Simulation summary

KTaSiS5 (P-1) | r2SCAN + spin-orbit coupling | spin splitting ΔE_VB: 0.00 meV | valence-band spin-splitting strength α_v: 0.00 eV Å | SOC-induced conduction-band spin splitting: 0.00 meV | coefficient α of the linear-in-k spin splitting in the conduction band: 0.00 eV Å
β-Al0.75In0.5Ga0.75O3/β-AlGa0.75In0.25O3 grown on β-AlGa0.75In0.25O3(−201) | a dielectric-dependent hybrid + spin-orbit coupling | electron barrier from β-Al0.75In0.5Ga0.75O3 into β-AlGa0.75In0.25O3: 0.449 eV | calculated E_g(β-Al0.75In0.5Ga0.75O3): 4.963 eV | calculated E_g(β-AlGa0.75In0.25O3): 5.769 eV
Zr6NiRu5 (Immm) | r²SCAN | modulus of rigidity: 76.1 GPa | elastic modulus (E): 200 GPa | negative ratio of transverse to axial strain: 0.31 | crystallographic density D_x: 8.93 g/cc | bulk modulus: 180 GPa | universal anisotropy: 0.15
NaBe4As3 (P4/mmm) | GAM | lowest zone-center optical phonon frequency (negative if imaginary): -27.29 cm^-1
RbAuSe2 (P4/mbm) | r2SCAN+rVV10 | single-crystal elastic constant C11: 34.8 GPa | single-crystal elastic constant C12: 16.5 GPa | single-crystal elastic constant C13: 15.9 GPa | single-crystal elastic constant C33: 99.3 GPa | single-crystal elastic constant C44: 13.0 GPa | single-crystal elastic constant C66: 10.1 GPa
AgInSe2 (R-3m) | PBEsol+D3(BJ) | V/N: 20.8 Å³/atom [experiment: AgInSe2 (I-42d): volume 27.00 Å³/atom (diffraction)]
BiGa3(BO3)4 (R32) | r²SCAN | 1D u_rms(Bi) at 0 K: 0.031 angstrom | 1D u_rms(Ga) at 0 K: 0.036 angstrom | 1D u_rms(B) at 0 K: 0.050 angstrom | 1D u_rms(O) at 0 K: 0.055 angstrom
hafnium silicon niobium oxide glass (Hf0.52Si0.39Nb0.09O2.045) | r2SCAN+rVV10 (remark: a learned potential made the glass) | dens.: 5.884 g/cc | elastic modulus (E): 95.366 GPa | avg. CN of cations: 5.196 | bond length averaged over all bonds: 1.942 angstrom | ΔE_form: -3.303 eV/atom
Sr2MgI6 (C2/m) | r2SCAN+rVV10 | V/N: 41.9 Å³/atom
BaCoOS (Cmcm) | r²SCAN | single-crystal elastic constant C11: 126 GPa | single-crystal elastic constant C12: 60.9 GPa | single-crystal elastic constant C13: 22.6 GPa | single-crystal elastic constant C22: 103 GPa | single-crystal elastic constant C23: 32.1 GPa | single-crystal elastic constant C33: 151 GPa
Y2NiAuAl4 (Amm2) | r²SCAN | ratio of absorption cross-section to particle volume for a small sphere suspended in water at wavelengths of 400 to 700 nm: 14 μm²/μm³ | ratio of absorption cross-section to particle volume for a small sphere suspended in water at wavelengths of 700 to 1350 nm: 3.6 μm²/μm³
GaAl3O6 (P-1) | HSE | calculated minimum direct band gap: 5.94 eV [experiment: GaAl3O6 (alloy, R-3c): band gap 7.88 eV (film, XPS energy-loss onset)]
CeAu4Zn2 (I4/mmm) | r²SCAN | magnetic moment per atom: 0.00 μB/atom
MoTeSe/PtSe2 vdW heterojunction | r2SCAN+rVV10 with HSE06 band edges (remark: this method failed a lab check: barrier for holes) | hole barrier from PtSe2 into MoTeSe: -0.062 eV
K2BaCaCl6 (P2_1/c) | r2SCAN+rVV10 | CBM effective mass: 0.45 mₑ
BeZn3O4 (P-4m2) | GGA-PBEsol | calculated energy band gap: 1.23 eV